Computed values

Q: What does r2SCAN+D4 give for orthorhombic ordered CuI0.5Br0.5 [Pnma]?
A: The total magnetic moment per atom is 0.00 μB per atom.

Task: estimate the Boltzmann equation in PET-MAD, on a structure that the potential relaxed and DFT didn't result for monoclinic Ca2Mg2WSb2O12 [C2/m] (temperature: 300).
Answer: relative weight of the Wigner coherence term in κ_lat at room temperature (BTE with an ML interatomic potential) 7 %, relative contribution of four-phonon processes to the scattering of heat-carrying modes at room temperature, from the Boltzmann transport equation with a machine-learned potential 3 % and phonon mean-free-path at a normalised accumulated thermal conductivity of 0.5 at room temperature (Peierls–Boltzmann equation, ML interatomic potential) 28.8 nm

Task: estimate the HSE06 result for ferroelectric RDP (RbH2PO4).
Answer: calculated bandgap energy 7.00 eV

Q: What does r²SCAN give for hexagonal RhPdAs [P-62m]?
A: The ρ is 10.59 g/cc, the E_coh is 4.62 eV/atom and the DOS at the Fermi level is 0.24 per eV per atom.

Q: What does PBE give for tetragonal MoNi8 [I4/mmm]?
A: The ρ is 9.23 g/cc, the energy relative to the most stable decomposition products is -2 meV atom⁻¹, the E_coh is 4.98 eV/atom and the DOS at the Fermi level is 1.25 per eV per atom.

Task: estimate the r²SCAN result for tetragonal VWRe [P4mm].
Answer: ρ 16.03 g/cc, E_coh 6.97 eV/atom and DOS at the Fermi level 0.507 per eV per atom

Q: What does r²SCAN give for orthorhombic SrCoPd4 [Cmmm]?
A: The ΔH_f is -0.31 eV/atom.

Task: estimate the r²SCAN result for the (1 0 2) facet of tetragonal Pt5SbP [P4/mmm].
Answer: vacuum work function 4.92 eV

Q: What does r²SCAN give for cubic Pd2AgCd [Fm-3m]?
A: The total magnetic moment per atom is 0.00 μB per atom.

Task: estimate the PBE result for tetragonal Mg6SiSb2Te [P-4m2].
Answer: calculated bandgap energy 0.89 eV

Q: What does r²SCAN give for BaLaCu4O8 [Pmmm] (remark: the magnetic order is undecided)?
A: The max. atomic moment is 0.33 μ_B, the magnetization is 0.06 T, the magnitude of the spin polarisation of the Fermi-level density of states is 95 % and the ferromagnetic stabilization energy relative to the lowest competing magnetic order is 1 meV per magnetic atom.

Task: estimate the LDA result for orthorhombic GeZr2O6 [Immm].
Answer: lowest optical-branch frequency at the BZ center (negative for an imaginary mode) -296.7 1/cm

Task: estimate the r2SCAN+rVV10 result for Ac2Cu2I [P-6m2].
Answer: ρ 7.89 g/cc, energy relative to the most stable decomposition products -77 meV atom⁻¹, E_coh 4.15 eV/atom and DOS at the Fermi level 0.48 per eV per atom

Task: estimate the r²SCAN result for monoclinic UPdAs [C2/m].
Answer: energy relative to the most stable decomposition products 4 meV atom⁻¹ and DOS at the Fermi level 0.51 per eV per atom

Q: What does r²SCAN give for tetragonal BaHfF6 [P42/mcm]?
A: The ρ is 5.25 g/cc, the energy relative to the most stable decomposition products is 37 meV atom⁻¹ and the E_coh is 5.85 eV/atom.

Task: estimate the HSE06 result for monoclinic Tl3PbNbO5 [Cm].
Answer: calculated lowest direct bandgap 2.66 eV

Task: estimate the r²SCAN result for KB2O3F [P3].
Answer: bulk modulus B 56 GPa

Task: estimate the PBEsol result for LiMg2P2 [I4/mmm].
Answer: lowest optical-branch frequency at the BZ center (negative for an imaginary mode) -118.4 1/cm

Q: What does PBE give for cubic NiCu2In [F-43m] (fixed NiCu2Al cell)?
A: The total magnetic moment per atom is 0.00 μB per atom.

Task: estimate the r²SCAN result for rhombohedral Pt4Sn3Sb2Se3 [R3].
Answer: mean atomic volume 21.6 Å^3/atom

Q: What does PET-MAD, in a cluster expansion on structures that the potential relaxed and DFT didn't give for Ca6MgHg2 [Immm] (pair: Hg Mg) (remark: or higher)?
A: The T for full site disorder (MLIP-based CE) is 4000 K.

Q: What does r²SCAN give for cubic Li3As [Fm-3m]?
A: The ρ is 2.832 g/cc.
As measured, Li3As (Na3As type, P63/mmc) has a density of 2.42 g/cm³.

Q: What does r²SCAN give for orthorhombic Rb2Al2Si3O10 [Fdd2]?
A: The ρ is 2.98 g/cc, the energy relative to the most stable decomposition products is 14 meV atom⁻¹ and the E_coh is 6.03 eV/atom.

Q: What does r²SCAN give for monoclinic TiVO3N [C2/m]?
A: The mean atomic volume is 11.7 Å^3/atom.

Task: estimate the HSE06 result for (NS2F2)(BF4) [Imm2].
Answer: calculated lowest direct bandgap 3.50 eV

Task: estimate the r2SCAN+U result for monoclinic KVO3 [C2/m].
Answer: mean atomic volume 18.3 Å^3/atom
As measured, KVO3 (Pbcm) has a volume of 15.87 Å³/atom (diffraction).

Q: What does PBEsol give for monoclinic La4GeC4 [Cc]?
A: The ΔH_f is -0.33 eV/atom.

Q: What does r²SCAN give for rhombohedral Li3PS4 [R3c]?
A: The ρ is 1.92 g/cc, the energy relative to the most stable decomposition products is 41 meV atom⁻¹ and the E_coh is 3.53 eV/atom.

Task: estimate the r²SCAN result for cubic KYbPd2H6 [Fm-3m].
Answer: total magnetic moment per atom 0.00 μB per atom

Q: What does rev-vdW-DF2 give for rhombohedral GaAlO3 [R3m] (+1.5% biaxial strain parallel to (0001)) (remark: without LO-TO splitting)?
A: The ω_max(Γ) is 717 1/cm.

Q: What does SCC-DFTB (tight binding) give for the (0001) facet of 2H-Ag (d_slab = 9.6 Å)?
A: The E_surf is 1.07 J/m2.
In experiments on Ag (Fm-3m), the mean surface energy is 1.1 J/m².

Q: What does r²SCAN give for BaTeO3 [P-1]?
A: The ρ is 5.48 g/cc, the energy relative to the most stable decomposition products is -24 meV atom⁻¹ and the E_coh is 4.66 eV/atom.